Simulation summary

- hexagonal V₂NP in P6₃/mmc: PBEsol+DMFT electronic specific heat coefficient 8.324 mJ/(mol K²)
- tetragonal Zr-Ti-Pb-Ga compound Zr₂Ti₂PbGa in I4mm: PBEsol+DMFT electronic specific heat coefficient 31.002 mJ/(mol K²)
- A15 Nb3Si in Pm-3n: r2SCAN+DMFT at 600 K with a fixed double counting, paramagnetic PM-state E_gap (DMFT) 0.0 eV, m*/m_band (DMFT) 1.10, DMFT-calculated electronic heat capacity coefficient per f.u. 11.2 mJ/(mol K²), largest unscreened (instantaneous) local moment along one axis within DMFT 1.71 μ_B, largest PM-state long-lived site magnetic moment along one axis calculated with DMFT 0.11 μ_B; vs experiment: band gap = 0 eV (a metal, no gap), Sommerfeld coefficient = 24 mJ/(mol K²) (A15)
- tetragonal Mn-Fe-Zn compound MnFeZn₂ in I4/mmm: r2SCAN meta-GGA energy above the hull (EAH) 24 meV atom⁻¹, cohesive energy (E_coh) 2.76 eV atom⁻¹, DOS at the Fermi level 0.50 per eV per atom, Sommerfeld parameter γ from the bare DOS at E_F 4.72 mJ/(mol K²), density ρ 7.66 g/cm3
- rhombohedral La-Pd-Ga compound LaPd₂Ga in R3̄m: PBEsol+DMFT electronic specific heat coefficient 5.124 mJ/(mol K²)
- orthorhombic Ca₃Ga₂Si₂ (calcium gallium silicide) in Immm: r2SCAN meta-GGA energy above the hull (EAH) 0.0 meV atom⁻¹, cohesive energy (E_coh) 3.64 eV atom⁻¹, DOS at the Fermi level 0.24 per eV per atom, Sommerfeld parameter γ from the bare DOS at E_F 3.92 mJ/(mol K²), density ρ 3.18 g/cm3
- hexagonal SmPtP (samarium platinum phosphide) in P6̄m2: r2SCAN meta-GGA (remark: 4f levels left out) energy above the hull (EAH) 0.0 meV atom⁻¹, DOS at the Fermi level 0.43 per eV per atom, Sommerfeld parameter γ from the bare DOS at E_F 3.03 mJ/(mol K²), density ρ 10.53 g/cm3, ΔE_f with SOC -1.502 eV atom⁻¹
- melt-quenched amorphous W₅₈Ni₂₈Si₁₄: r2SCAN meta-GGA (remark: a learned potential made the glass) DOS at the Fermi level 0.64 per eV per atom, bare band specific-heat coefficient γ_b 1.8 ×10⁻⁴ k_B/K per atom
- tetragonal Sc₂SnO₂ (scandium tin oxide) in I4/mmm: r2SCAN meta-GGA energy above the hull (EAH) 82 meV atom⁻¹, cohesive energy (E_coh) 6.08 eV atom⁻¹, DOS at the Fermi level 0.17 per eV per atom, Sommerfeld parameter γ from the bare DOS at E_F 2.05 mJ/(mol K²), density ρ 4.68 g/cm3, ΔE_f with SOC -2.677 eV atom⁻¹
- rhombohedral Sc-Rh-Cu-Sn compound Sc₄RhCu₂Sn in R3̄m: PBEsol+DMFT electronic specific heat coefficient 15.880 mJ/(mol K²)
- tetragonal Ti-Ir-Ga compound TiIr₃Ga₂ in P4/mmm: r2SCAN meta-GGA energy above the hull (EAH) 82 meV atom⁻¹, cohesive energy (E_coh) 5.95 eV atom⁻¹, DOS at the Fermi level 0.30 per eV per atom, Sommerfeld parameter γ from the bare DOS at E_F 4.20 mJ/(mol K²), density ρ 14.9 g/cm3, ΔE_f with SOC -0.634 eV atom⁻¹
- rhombohedral AlCrO₃ (aluminum chromium oxide) in R3̄: a learned potential, harmonic, on a structure that the potential relaxed and DFT didn't first phononic band gap edge ratio from a machine-learned interatomic potential (upper/lower, 1 when there is no gap) 1, MLIP zero-point energy E_ZPE 87.2 meV atom⁻¹, vibrational contribution to the entropy at T = 298 K (ML potential) 57.5 J/(mol K)
- rhombohedral BeB₂O₄ in R3̄: r2SCAN, quasi-harmonic to first order, at constant pressure, with the electrons' part, if any constant-pressure heat capacity C_p at room temperature computed with the r2SCAN functional 80.5 J/(mol K)
- LaRu2Si in Cmcm: r2SCAN meta-GGA energy above the hull (EAH) 16 meV atom⁻¹, cohesive energy (E_coh) 5.93 eV atom⁻¹, DOS at the Fermi level 0.56 per eV per atom, Sommerfeld parameter γ from the bare DOS at E_F 5.28 mJ/(mol K²), density ρ 8.06 g/cm3
- monoclinic Lu₂O₂(SO₄) in C2/c: r2SCAN, harmonic, at constant volume harmonic phonon specific heat C_ph at 298 K using the r2SCAN functional 155.7 J/(mol K)
- tetragonal SrNi₂Si₂ (strontium nickel silicide) in I4/mmm: PBEsol+DMFT electronic specific heat coefficient 7.615 mJ/(mol K²)
- tetragonal Ni₆InSi (nickel indium silicide) in P4/mmm: r2SCAN meta-GGA energy above the hull (EAH) 39 meV atom⁻¹, cohesive energy (E_coh) 4.61 eV atom⁻¹, DOS at the Fermi level 0.49 per eV per atom, Sommerfeld parameter γ from the bare DOS at E_F 9.28 mJ/(mol K²), density ρ 8.92 g/cm3
- LaAu2As2 in Cmcm: r2SCAN meta-GGA energy above the hull (EAH) 41 meV atom⁻¹, cohesive energy (E_coh) 4.01 eV atom⁻¹, DOS at the Fermi level 0.33 per eV per atom, Sommerfeld parameter γ from the bare DOS at E_F 3.95 mJ/(mol K²), density ρ 10.54 g/cm3, ΔE_f with SOC -0.713 eV atom⁻¹
- tetragonal Y₂Ni₄RuGe₃ (yttrium nickel ruthenium germanide) in P4̄m2: r2SCAN meta-GGA energy above the hull (EAH) 52 meV atom⁻¹, cohesive energy (E_coh) 5.06 eV atom⁻¹, DOS at the Fermi level 0.56 per eV per atom, Sommerfeld parameter γ from the bare DOS at E_F 13.2 mJ/(mol K²), density ρ 7.70 g/cm3
- HgZnGe2As4 in I-4, element: Hg: r2SCAN+rVV10, harmonic edge wavenumber ratio ν_high/ν_low for the first gap in the r2SCAN lattice vibration spectrum (1 in the absence of a gap) 1.05, zero-point energy E_ZP from r2SCAN phonons 30.3 meV atom⁻¹, DFT (r2SCAN) vibrational entropy at T = 298 K 290.4 J/(mol K), centroid of the Hg-projected phonon DOS calculated with r2SCAN 69 cm^-1, mean force constant of Hg (r2SCAN) 90 N/m, r2SCAN rms vibrational amplitude of Hg per Cartesian direction at 0 K 0.0419 angstrom
- orthorhombic Zr₂Hf₂CoIrSi₄ in C222: PBEsol+DMFT electronic specific heat coefficient 25.35 mJ/(mol K²)
- orthorhombic Fe-Ni compound Fe₂Ni in Immm: PBEsol+DMFT electronic specific heat coefficient 37.56 mJ/(mol K²)
- cubic Dy-Bi compound DyBi in Fm3̄m: r2SCAN+rVV10 (remark: 4f levels left out) energy above the hull (EAH) 0.0 meV atom⁻¹, DOS at the Fermi level 0.12 per eV per atom, Sommerfeld parameter γ from the bare DOS at E_F 0.56 mJ/(mol K²), density ρ 10.03 g/cm3, ΔE_f with SOC -1.105 eV atom⁻¹; vs experiment: formation enthalpy = -45 kcal/mol (NaCl type)
- tetragonal AgNi₂VS₄ (silver nickel vanadium sulfide) in P4̄2m, under biaxial strain of +2% in the (001) plane, other dimensions fixed: PBEsol+DMFT electronic specific heat coefficient 59.336 mJ/(mol K²)
- orthorhombic NaHgAsO₄ in Cmcm: r2SCAN, harmonic, at constant volume harmonic phonon specific heat C_ph at 298 K using the r2SCAN functional 136.5 J/(mol K)
- tetragonal La-Mg-In compound LaMg₆In₂ in P4/mmm: r2SCAN meta-GGA energy above the hull (EAH) 17 meV atom⁻¹, cohesive energy (E_coh) 2.35 eV atom⁻¹, DOS at the Fermi level 0.36 per eV per atom, Sommerfeld parameter γ from the bare DOS at E_F 7.65 mJ/(mol K²), density ρ 3.80 g/cm3
- monoclinic Co₂P₂O₇ in P2₁/c: r2SCAN+U lattice vibrational entropy at 50 K 12 J/(mol K), lattice vibrational entropy at 100 K 46 J/(mol K), lattice vibrational entropy at 200 K 120 J/(mol K), lattice vibrational entropy at 298 K 185 J/(mol K), lattice vibrational entropy at 600 K 332 J/(mol K), lattice vibrational entropy at 1000 K 460 J/(mol K)
- SrBeAs2 in Fmm2: r2SCAN meta-GGA energy above the hull (EAH) 5 meV atom⁻¹, cohesive energy (E_coh) 3.64 eV atom⁻¹, DOS at the Fermi level 0.008 per eV per atom, Sommerfeld parameter γ from the bare DOS at E_F 0.08 mJ/(mol K²), density ρ 4.86 g/cm3
- triclinic FeVMoO₇ (iron vanadium molybdenum oxide) in P1̄: harmonic phonons in HSE06 (as a correction to r2SCAN's, with PBEsol+U's Born charges) vibrational entropy at 298 K (HSE06) 202 J/(mol K), C_V (298 K, harmonic, HSE06) 182 J/(mol K), high-to-low edge ratio of the lowest-lying vibrational band gap with the HSE06 hybrid functional (1 for a gapless spectrum) 1.04, highest zone-centre mode wavenumber from HSE06 neglecting LO/TO splitting 1042 cm^-1, HSE06 most negative phonon frequency (0 if no imaginary modes) 0 cm^-1, lowest ω_opt(Γ) from HSE06 (< 0 if imaginary) 58 cm^-1; vs experiment: highest zone-centre phonon = 979 cm⁻¹ (powder, FT-Raman spectroscopy)
- hexagonal Fe₃Ge: PBEsol+DMFT electronic specific heat coefficient 113.60 mJ/(mol K²)
- trigonal TaFe₂P₂ (tantalum iron phosphide) in P3̄m1: PBEsol+DMFT electronic specific heat coefficient 16.745 mJ/(mol K²)
- monoclinic Sr₂V₃O₉ (strontium vanadium oxide) in Cc: harmonic phonons (r2SCAN+U, with PBEsol+U's Born charges) first phononic bandgap edge ratio f_upper/f_lower from r2SCAN+U (1 when there is no gap) 1.44, zero-point vibrational energy (ZPVE) calculated with r2SCAN+U 69.7 meV atom⁻¹, lattice vibrational entropy at 298 K from r²SCAN+U harmonic phonons 298 J/(mol K), phonon heat capacity at 298 K in the harmonic approximation (r2SCAN+U) 262 J/(mol K)